Q: What does PBEsol give for wolframite-type ScTaO4 (-3% uniaxial strain along [010])?
A: The lowest optical phonon at the zone centre (negative if imaginary) is 112.0 cm⁻¹, the mean electronic relative permittivity is 5.141 and the long-wavelength refractive index (mean over directions) is 2.268.

Task: estimate the HSE06 result for BeAg2TiS4 (I-42m).
Answer: calculated band gap 2.0 eV

Task: estimate the r2SCAN result for Y8CoAl3 (P63mc).
Answer: formation energy -0.3 eV/atom

Task: estimate the HSE06 result for LiYSiO4 (Pnma).
Answer: calculated band gap 6.6 eV

Q: What does r2SCAN+SOC give for CuP4S3I (Cmce)?
A: The valence spin splitting is 0.00 meV, the valence spin splitting coefficient α is 0.00 eV Å, the conduction spin splitting is 0.00 meV and the conduction spin splitting coefficient α is 0.00 eV Å.

Task: estimate the r2SCAN result for HfZr2Ir2PdAl3 (Amm2).
Answer: electrons per atom (filled shells, Pd 4d) 9.3, band centre from the Fermi level (filled shells, Pd 4d) -4.30 eV, electrons per atom (filled shells, Al 3p) 2.3 and band centre from the Fermi level (filled shells, Al 3p) -3.15 eV

Q: What does HSE12s give for the (11-20) surface of Ti2SnN (R3m) (7.7 Å film) (remark: doubtful: it includes the strain energy of another functional's geometry)?
A: The surface energy is 1.5 J/m2.

Q: What does r2SCAN give for ErPS4 (I41/acd) (remark: 4f levels left out)?
A: The gap slope with pressure is 25.8 meV/GPa, the calculated gap slope with log volume is -1.20 eV, the calculated least direct gap slope with log volume is -1.34 eV and the hydrostatic bulk modulus is 46.4 GPa.

Q: What does r2SCAN+rVV10 give for Zn2Ga2SbAsTe2 (Pm)?
A: The calculated band gap is 0.8 eV.

Task: estimate the r2SCAN result for the 121Sb Mössbauer spectrum of La2Ni4PdSb3 (P-4m2).
Answer: mean isomer shift against InSb 2.06 mm/s

Task: estimate the r2SCAN with HSE06 band edges result for Al on Sn's site in In2SnO5 (Cmcm) (remark: further charges may be stable).
Answer: transition level above valence band (+1/0) 1.22 eV, transition level below conduction band (+1/0) 1.70 eV, transition level above valence band (0/-1) 1.41 eV and transition level below conduction band (0/-1) 1.51 eV

Q: What does HSE06+SOC give for p-type transport in Sr2NH (R-3m) (remark: The holes are so heavy that they may hop rather than move in bands, which the calculation assumes)?
A: The highest power factor over relaxation time (300 K) is 16 ×10¹⁰ W/(m K² s), the highest power factor over relaxation time (600 K) is 21 ×10¹⁰ W/(m K² s) and the highest power factor over relaxation time (900 K) is 24 ×10¹⁰ W/(m K² s).

Task: estimate the r2SCAN+rVV10 result for Si–Y–O–N glass (28.1 at.% Si, 8.4 at.% Y, 52.7 at.% O and 10.8 at.% N) (remark: a learned potential made the glass; this method failed its lab check; its conductivities tend to be low).
Answer: Allen-Feldman thermal conductivity (100 K) 0.395 W/(m K), Allen-Feldman thermal conductivity (150 K) 0.553 W/(m K), Allen-Feldman thermal conductivity (200 K) 0.666 W/(m K), Allen-Feldman thermal conductivity (250 K) 0.749 W/(m K), Allen-Feldman thermal conductivity (400 K) 0.899 W/(m K) and Allen-Feldman thermal conductivity (500 K) 0.954 W/(m K)

Task: estimate the r2SCAN result for Sn on Ga's site next to Zn on Ga's site in InGaZnO4 (P2/m) (an ordered alloy).
Answer: binding energy (positive if they attract) (Sn_Ga(+1) + Zn_Ga(0) → Sn_Ga–Zn_Ga(+1)) 0.24 eV and binding energy (positive if they attract) (Sn_Ga(+1) + Zn_Ga(-1) → Sn_Ga–Zn_Ga(0)) 0.54 eV

Q: What does r2SCAN give for rhombohedral LaAlO3 (R-3c)?
A: The highest mode slope is 5.8 cm-1/GPa, the highest mode Gruneisen parameter is 1.53, the least Gruneisen parameter of modes from 50 cm-1 is -4.3 and the bulk modulus is 201 GPa.
In the lab, it shows a bulk modulus of 177 GPa (rhombohedral perovskite, XRD).

Q: What does HSE06 give for Si on the N site in Si2N2O glass (mean over sites) (remark: this method missed its lab check in oxides; a learned potential made the glass; only 3 of 6 sites gave a value; often inside a band)?
A: The vertical level above valence band (charge +1 to +2) is -0.42 eV and the vertical level below conduction band (charge +1 to +2) is 5.22 eV.

Task: estimate the r2SCAN+rVV10 result for C12H10Cu3N36O2 (P-1).
Answer: mean field temperature 27 K and Curie Weiss temperature -36 K

Q: What does r2SCAN+rVV10 give for Si–Zr–Al–O–N glass (27.6 at.% Si, 7.2 at.% Zr, 5.2 at.% Al, 25.2 at.% O and 34.8 at.% N) (remark: a learned potential made the glass)?
A: The density is 3.40 g/cm³.

Q: What does LDA give for β-Si3N4 (at 6 GPa)?
A: The calculated band gap is 4.2 eV.
As measured, Si3N4 (amorphous) at ambient pressure has a band gap of 5.0 eV (stoichiometric).

Q: What does r2SCAN+U give for Cs2NaMnO4 (P21/m)?
A: The electron effective mass is 13.00 m_e.

Task: estimate the HSE06+SOC result for Cu2Ga2Te3S (C2).
Answer: undoped conductivity over relaxation time (best conducting, 900 K) 0.0012 ×10¹⁸ per Ω m s, undoped conductivity over relaxation time (second, 900 K) 0.0011 ×10¹⁸ per Ω m s and undoped conductivity over relaxation time (third, 900 K) 0.00089 ×10¹⁸ per Ω m s

Q: What does r2SCAN give for SrIrAl (P4/nmm)?
A: The field gradient Vzz (Sr) is 1.33 ×10²¹ V/m², the field gradient's asymmetry (Sr) is 0.00, the quadrupole coupling size (Sr) is 9.84 MHz, the highest NQR line (Sr) is 1.64 MHz, the field gradient Vzz (Al) is -0.46 ×10²¹ V/m² and the field gradient's asymmetry (Al) is 0.00.

Q: What does r2SCAN give for Ca4RhCu3 (Pmm2)?
A: The absorption of a small sphere in water (400 to 700 nm) is 28 μm²/μm³ and the absorption of a small sphere in water (700 to 1350 nm) is 7.3 μm²/μm³.

Q: What does HISS give for TiTa4 (R-3m) (-2.4% biaxial strain in the (0001) plane)?
A: The volume is 17 Å³/atom.

Task: estimate the r2SCAN result for VCuZn2 (P4/mmm).
Answer: states at the Fermi level per eV per atom of its element (V 3d) 0.66, states at the Fermi level per eV per atom of its element (Cu 3d) 0.058 and states at the Fermi level per eV per atom of its element (Zn 3d) 0.007

Q: What does r2SCAN+rVV10 give for an AuSn(10-10)/rhombohedral MoS2(0001) stack?
A: The shortest distance across is 2.83 Å and the interface dipole is -0.38 eV.

Task: estimate the DD-RSH-CAM result for Ca3N2 (C2/m).
Answer: calculated excess of the least direct gap over the band gap by DD-RSH-CAM 0.06 eV

Q: What does PBE give for Nb3Ir (Pm-3n)?
A: The volume is 17 Å³/atom.
Experiment gives Nb3Ir (Pm-3n) a volume of 16.92 Å³/atom (diffraction).

Task: estimate the r2SCAN+rVV10 result for Fm-3m Ir(100) on Pnma CaTiO3(010) (remark: this method failed a lab check: work of separation).
Answer: work of separation 2.34 J/m²

Q: What does r2SCAN+rVV10 give for C4HN5 (P21/c)?
A: The energy above hull is 453 meV/atom, the cohesive energy is 5.34 eV/atom and the density is 1.64 g/cm³.

Q: What does r2SCAN give for La2Rh5Ge4 (Fmmm)?
A: The mean Bader basin volume (La) is 21.8 Å³, the mean Bader basin volume (Rh) is 19.4 Å³ and the mean Bader basin volume (Ge) is 16.1 Å³.

Task: estimate the r2SCAN+rVV10 with HSE06 band edges result for Ca2Ge(001) with a Re(10-10) overlayer (remark: this method failed a lab check: a barrier's change between two metals on one substrate).
Answer: electron barrier 0.698 eV and hole barrier -0.00375 eV